Simulation summary

With r2SCAN+rVV10, we obtain for BaHg3Sb [I4mm] an energy above the ground-state hull of 0.0 meV per atom, an E_coh of 1.98 eV atom⁻¹, a total DOS at the Fermi energy of 0.18 per eV per atom, a band value of the electronic specific heat coefficient of 2.10 mJ/(mol K²), a ρ of 9.72 g/cm^3 and a ΔEf with SOC of -0.560 eV atom⁻¹.

Calculations on NaBa3TaO6 [R-3c] with DFT (r2SCAN) yield a S_vib at 50 K of 29 J/(mol K), a S_vib at 100 K of 92 J/(mol K), a S_vib at 200 K of 208 J/(mol K), a S_vib at 298 K of 296 J/(mol K), a S_vib at 600 K of 471 J/(mol K) and a S_vib at 1000 K of 607 J/(mol K).

With DFT (r2SCAN), we obtain for omeiite (OsAs2) a Cv(50 K) of 12.9 J/(mol K), a Cv(100 K) of 39.9 J/(mol K), a Cv(200 K) of 62.4 J/(mol K), a Cv(298 K) of 68.7 J/(mol K), a Cv(600 K) of 73.2 J/(mol K) and a Cv(1000 K) of 74.4 J/(mol K).

With DFT (r2SCAN), we obtain for ZrAuAl [Pnma] an energy above the ground-state hull of 0.0 meV per atom, an E_coh of 4.92 eV atom⁻¹, a total DOS at the Fermi energy of 0.44 per eV per atom, a band value of the electronic specific heat coefficient of 3.12 mJ/(mol K²), a ρ of 9.44 g/cm^3 and a ΔEf with SOC of -0.729 eV atom⁻¹.

Calculations on RuGe2 [Pnnm] with PBEsol+DMFT yield a coefficient of the T-linear term in the electronic heat capacity of 0.315 mJ/(mol K²).

Calculations on Zr3VFe4 [P4/mmm] with DFT (r2SCAN) yield an energy above the ground-state hull of 142 meV per atom, an E_coh of 5.06 eV atom⁻¹, a total DOS at the Fermi energy of 0.71 per eV per atom, a band value of the electronic specific heat coefficient of 13.36 mJ/(mol K²) and a ρ of 7.21 g/cm^3.

Calculations on a slab model of the (001) surface of NiHfAs2 (thickness ≈ 13 Å, indices referred to the ordered cell) with PBEsol+DMFT yield a coefficient of the T-linear term in the electronic heat capacity of 7.388 mJ/(mol K²).

Calculations on MgCoSn2 [Cmcm] (lattice fixed to that of MgIrSn2) with PBEsol+DMFT yield a coefficient of the T-linear term in the electronic heat capacity of 6.396 mJ/(mol K²).

With DFT (r2SCAN), we obtain for nickel diphosphide (NiP2) [P21/c] a wavenumber of the lowest-lying optical phonon at the Brillouin zone centre (negative if imaginary) of 146.0 1/cm, a mean coefficient of linear thermal expansion at room temperature of 8.453 ppm/°C, a mode-averaged Grüneisen parameter at room temperature of 1.307, a Cp at room temperature of 63.57 J/(mol K) and a S(298.15 K) of 64.11 J/(mol K). When NiP2 (C2/c) is measured, the standard entropy is 73.3 J/(mol K) (298 K). When NiP2 (cubic pyrite type, Pa-3) is measured, the heat capacity is 66.96 J/(mol K) (ceramic, 303.64 K, calorimetry with 4He cooling).

Calculations on Ti6N [P-31m] with DFT (r2SCAN) yield an energy above the ground-state hull of 22 meV per atom, an E_coh of 5.30 eV atom⁻¹, a total DOS at the Fermi energy of 0.75 per eV per atom, a band value of the electronic specific heat coefficient of 12.46 mJ/(mol K²) and a ρ of 4.65 g/cm^3.

Calculations on Ba2Sb2O7 [Imma] with r2SCAN, harmonic, at constant volume yield an isochoric heat capacity at 298 K from r2SCAN harmonic lattice dynamics of 218 J/(mol K).

With PBEsol+DMFT, we obtain for ZnRh2Ga [Fm-3m] a coefficient of the T-linear term in the electronic heat capacity of 2.968 mJ/(mol K²).